crystal, space group, expt., theory, remark, result
SrSn2Se4, No. 43, "volume 28.99 Å³/atom (293 K, diffraction)", vdW-DF3-opt2, it relaxed far from the starting structure, volume 29.6 Å³/atom
Ba2NiGe2, No. 65, -, r2SCAN, -, density 5.96 g/cm³; energy above competing phases 48 meV/atom; cohesive energy 3.87 eV/atom; states at Fermi level 0.54 per eV per atom